According to DFT-r2SCAN, Ca13Ni2Pb2 (space group I4/mmm) has a mean atomic volume of 32.0 Å³ per atom.
According to DFT-r2SCAN, trigonal Sr₆La₂NiC (space group P3̄m1) has a mean atomic volume of 41.1 Å³ per atom.
At the DFT-r2SCAN level, tetragonal Nb₃H (space group I4̄m2) shows a mean atomic volume of 14.3 Å³ per atom.
According to DFT-r2SCAN, hexagonal BaIr₃Ga₂ (space group P6/mmm) has a mean atomic volume of 18.4 Å³ per atom.
At the SCC-DFTB (tight binding) level, Ag (at 15 GPa) shows a mean atomic volume of 17.1 Å³ per atom. In the lab, Ag (Fm-3m) at ambient pressure shows a volume of 16.87 Å³/atom (diffraction).
According to PET-OMAD-S (machine-learned potential), half-Heusler TiRhSb has a mean atomic volume of 18.6 Å³ per atom.
According to DFT-r2SCAN, monoclinic Li₆SiS₄I₂ (space group Cc) has a mean atomic volume of 22.3 Å³ per atom.
At the EAM (force field) level, C15 ZrMo2 (space group Fd-3m) (+2.4% biaxial strain in the (001) plane) shows a mean atomic volume of 18.5 Å³ per atom. Experiment gives unstrained ZrMo2 (Fd-3m) a volume of 18.36 Å³/atom (diffraction).
At the DFT-r2SCAN level, hcp Zn (space group P6₃/mmc) (at 10 GPa) shows a mean atomic volume of 12.9 Å³ per atom. When Zn (P63/mmc) at ambient pressure is measured, the volume is 15.21 Å³/atom (diffraction).
At the r2SCAN+rVV10 level, monoclinic Na₃GdF₆ (space group P2₁/m) shows a mean atomic volume of 12.7 Å³ per atom.
According to r2SCAN+D4, LiTeCl2 (space group R-3m) has a mean atomic volume of 24.8 Å³ per atom.
At the DFT-r2SCAN level, tetragonal Mg(BF₄)Br (space group P4₂/mmc) shows a mean atomic volume of 16.8 Å³ per atom.
At the DFT-r2SCAN level, tetragonal LiCuSe (space group P4/nmm) shows a mean atomic volume of 15.8 Å³ per atom.
According to DFT-r2SCAN, cubic CeB₃C₃ (space group Pm3̄n) has a mean atomic volume of 8.3 Å³ per atom.
At the DFT-r2SCAN level, tetragonal CaCuTeF (space group P4/nmm) shows a mean atomic volume of 18.8 Å³ per atom.
According to DFT-PBEsol, tetragonal Mo₃P (space group I4̄2m) (-2.4% biaxial strain parallel to (001)) has a mean atomic volume of 13.9 Å³ per atom. In the lab, unstrained Mo3P (I-42m) shows a volume of 14.46 Å³/atom (173 K, diffraction).